Calculated properties

Formula & Space group & Case & Method & Remark & Volume [Å³/atom] & measured \\
\hline
LiNi$_4$O$_5$ & No. 12 & - & DFT-r2SCAN & - & 9 & - \\
BaMoO₆P & P312 & - & DFT-PBEsol & not the ground state & 14 & - \\
CaZn2As2 & P-3m1 & - & DFT (LDA) & - & 20 & volume 21.03 Å³/atom (diffraction) \\
Mg$_5$In & No. 189 & - & PET-OMAD-S (machine-learned potential) & - & 22 & - \\
Sc2PdGe2 & C2/m & - & DFT-r2SCAN & - & 18 & - \\
AlNi$_3$Pt$_4$ & No. 139 & - & HSEsol & - & 13 & - \\
Ti$_{12}$AuGa$_3$ & No. 47 & - & DFT-r2SCAN & - & 16 & - \\
La$_2$Pd$_3$InAl$_4$ & No. 115 & - & DFT-r2SCAN & - & 21 & - \\
NaLuS$_2$ (sodium lutetium sulfide) & No. 166 & - & r2SCAN+rVV10 & - & 21 & volume 21.69 Å³/atom (300 K, diffraction) \\
BaNiP$_2$ & No. 51 & - & DFT-r2SCAN & - & 24 & - \\
PdCu$_2$ & No. 227 & - & DFT-r2SCAN & - & 13 & - \\
CaCdAl$_8$O$_{14}$ & No. 5 & +0.75% strain applied along the [010] axis & DFT-r2SCAN & - & 12 & - \\
Si$_3$N$_4$ (trisilicon tetranitride) & No. 164 & - & DFT-r2SCAN & - & 10 & Si3N4 (P63/m): volume 10.42 Å³/atom (diffraction) \\
Ga$_2$Se$_2$Te & No. 109 & - & PET-OMAD-S (machine-learned potential) & - & 28 & volume 28.26 Å³/atom (diffraction) \\
Cd2MnS3 & P63mc & - & DFT-PBEsol & not the ground state & 23 & - \\
HfZr2B6 & P6/mmm & - & HSE12 & - & 10 & - \\
In$_2$GeS$_5$ & No. 59 & - & r2SCAN+rVV10 & - & 22 & - \\
Mn$_2$AlGe & No. 107 & - & SevenNet-l3i5 (machine-learned potential) & - & 14 & - \\
Ni$_3$S$_8$ & No. 148 & - & DFT-r2SCAN & - & 16 & - \\
La$_4$CuIn$_3$ & No. 25 & - & DFT-HSE06 & - & 31 & - \\
Pd$_6$Zn$_2$B & No. 225 & - & DFT-r2SCAN & - & 14 & - \\
Mg$_2$SnSe$_4$ & No. 227 & - & DFT-r2SCAN & - & 25 & - \\
CdMg$_3$ZnS$_2$Te$_3$ & No. 8 & -1.6% isotropic strain within the (001) plane & DFT-PBEsol & - & 27 & - \\
TiW$_2$O & No. 129 & - & r2SCAN+rVV10 & - & 13 & - \\
BaSiO3 & P212121 & - & DFT-PBEsol & - & 16 & - \\
KRh$_2$P$_2$ & No. 139 & - & DFT-r2SCAN & - & 20 & volume 19.59 Å³/atom (diffraction) \\
Rh$_2$PtCuAl$_4$ & No. 21 & - & r2SCAN+SOC & - & 14 & - \\
Mg$_2$Hf$_3$Ge$_3$ & No. 193 & - & DFT-r2SCAN & - & 19 & - \\
AgCo4Ni3 & P3m1 & -2.25% biaxial strain in the (0001) plane & DFT-r2SCAN & - & 11 & - \\
IrPd$_3$Cu$_4$ & No. 123 & - & MACE-MPA-0 (machine-learned potential) & - & 14 & - \\
CsZnI$_3$ & No. 12 & - & DFT-r2SCAN & - & 45 & - \\
BN (boron nitride) & No. 216 & +2.4% strain applied along the [111] axis & DFT-r2SCAN & - & 6 & unstrained BN (F-43m): volume 5.91 Å³/atom (diffraction) \\